Laboratory data

In the laboratory, LiAsF6 (R-3, hexagonal axes, Z = 3, powder XRD) shows a conventional cell volume of 283.9 Å³.

According to lab measurements, Ti3Sb (A15, Pm-3n, Z = 2) has a conventional cell volume of 142.2 Å³.

According to lab measurements, Au (Fm-3m, 4 atoms per cell, photographic X-ray diffraction) has a conventional cell volume of 67.67 Å³.

In the laboratory, BaC6 (P63/mmc, Z = 2) shows a conventional cell volume of 168.5 Å³.